Simulation summary

CeS2 [Fm-3m] / r²SCAN / computed band-gap energy: 1.0 eV
V2FePd [P4/mmm] / r²SCAN / main component V_zz of the EFG tensor at V: 1.02 ×10²¹ V/m² / V quadrupolar asymmetry parameter η_Q: 0.00 / V NQCC (absolute value): 1.28 MHz / highest zero-field quadrupole resonance frequency of the V nuclei: 0.274 MHz / main component V_zz of the EFG tensor at Fe: 1.39 ×10²¹ V/m² / Fe quadrupolar asymmetry parameter η_Q: 0.00
Zr2PtAl3 [R-3m] / r²SCAN / shortest Pt–Al bond length: 2.61 Å / shortest Zr–Al bond length: 3.05 Å
Cs₂NaAlAs₂ [Ibam, #72] / r2SCAN+rVV10 shifted to the HSE06 gap / long-wavelength limit of the optical refractive index n_∞: 2.55 / optical dielectric constant: 6.51 / index of refraction at 589 nm: 2.90 / birefringence Δn at long wavelengths: 0.118 / optical birefringence at 589 nm: 0.239 / absorption threshold for vertical transitions at α = 1 μm⁻¹: 2.39 eV
Na₂Sn(C₂O₄)₂ [C2/c, #15] / r²SCAN / electron density-of-states effective mass: 8.1 m_e / effective density of states at the conduction band edge at 300 K: 5.7e+20 cm^-3 / energy separation to the next conduction band: 0.00 eV / hole eff. mass: 4.3 m_e / m_dh*: 9.1 m_e / hole effective density of states (Nv) at 300 K: 6.9e+20 cm^-3
CaPt₃In₂ [P6/mmm, #191] / r²SCAN / ρλ along the worst axis: 32.3 ×10⁻¹⁶ Ω m²
rock-salt magnesium telluride / DFT-LDA / mean atomic volume: 25 Å3/atom; vs experiment: MgTe (P63mc): volume = 33.00 Å³/atom (diffraction)
YGaS₃ [Ama2, #40] / r2SCAN+rVV10 / crystal density: 3.34 g cm⁻³ / decomposition energy ΔE_d (compound minus competing phases): 63 meV atom⁻¹ / cohesive energy: 4.89 eV/atom
Tb3Cu3Sb4 [I-43d], at 600 K / r²SCAN / cubic-to-harmonic force ratio in percent at classical thermal displacements: 25 / percentage of the inverse lifetime of heat-carrying phonons due to four-phonon collisions: 8 / tunnelling contribution as a percentage of thermal conductivity: 17
Hg₂ZnTe₃ [Cc, #9], absolute temperature 300 K / r2SCAN+rVV10 / phonon thermal conductivity in the a direction inside one 100 nm grain: 0.43 W/(m K) / lattice contribution to the thermal conductivity along b within one grain of size 100 nm: 0.37 W/(m K) / intragrain lattice thermal conductivity along c for a grain size of 100 nm: 0.48 W/(m K)
ZnAlCr4S8 [F-43m] / r²SCAN / R at λ = 450 nm: 30 % / R at λ = 550 nm: 29 % / R at λ = 633 nm: 25 % / R at λ = 650 nm: 25 %
NbMn₄Pt [F4̄3m, #216] / r²SCAN / ω_p: 2.23 eV / rms Fermi velocity ⟨v_F²⟩^(1/2): 1.74 ×10⁵ m/s / figure of merit ρ_0λ: 18.8 ×10⁻¹⁶ Ω m²
WC-type niobium(III) nitride [P6̄m2, #187] / PBEsol+DMFT / maximum PM-phase persistent d-shell moment: 0.000 Bohr magnetons / highest instantaneous on-site magnetic moment of the d electrons: 1.566 Bohr magnetons / quasi-particle mass in units of the bare band mass: 1.072
CaPdBi [F4̄3m, #216] / r2SCAN+rVV10 / mean atomic volume: 25 Å3/atom
amorphous Sn77Ge23 oxide / r2SCAN+rVV10 (remark: a learned potential made the glass) / volumetric mass density: 6.10 g cm⁻³
β-Ge3N4 [P63/m], holes / HSE06 + SOC / Seebeck coefficient at 600 K and a carrier concentration of 1e+18 cm⁻³: 772 μV K⁻¹ / Seebeck coefficient at 600 K and a carrier concentration of 1e+19 cm⁻³: 574 μV K⁻¹ / Seebeck coefficient at 600 K and a carrier concentration of 1e+20 cm⁻³: 376 μV K⁻¹ / Seebeck coefficient at 600 K and a carrier concentration of 1e+21 cm⁻³: 177 μV K⁻¹
Mn₃Fe₄ [I4/mmm, #139] / r²SCAN / D(E_F): 0.75 per eV per atom
Hf4RuRh3 [I4/mmm], (100) surface, 9.0 Å film / GGA-PBEsol / E_surf: 1.8 J/m2
AlN(101̄0) [P6₃mc] with a TiN(100) [Fm3̄m] overlayer / r2SCAN+rVV10 / shortest interatomic distance across the interface: 1.97 Å / interface dipole (ID): -0.856 eV
C₂₂H₃₂N₂NiO₁₀ [P1, #1] / r2SCAN+rVV10 / total magnetic moment per atom: 0.0 μB/atom
Sr2Bi2O2S3 [C2/m], Pb on Bi's site / r2SCAN with HSE06 band edges / charge-state transition level (−1/+1) referenced to the VBM: 0.10 eV / charge-state transition level (−1/+1) under the CBM: 1.98 eV
FrGdZnPo₃ [Cmcm, #63] / r2SCAN+rVV10 / Gd spin moment magnitude (with SOC): 7.00 Bohr magnetons
amorphous (Nb₂O₅)₀.₃₆₁(TiO₂)₀.₆₃₉ / r2SCAN+rVV10 (remark: a learned potential made the glass) / minimum thermal conductivity κ_min at 300 K from the Cahill model: 0.99 W/(m K) / Cahill–Pohl κ_min in the high-temperature limit: 1.1 W/(m K) / v_L: 5.26 km/s / transverse sound velocity v_t: 2.90 km/s
VRe2O9 [Cmc21] / r2SCAN+U+rVV10 / V spin moment magnitude (with SOC): 0.67 Bohr magnetons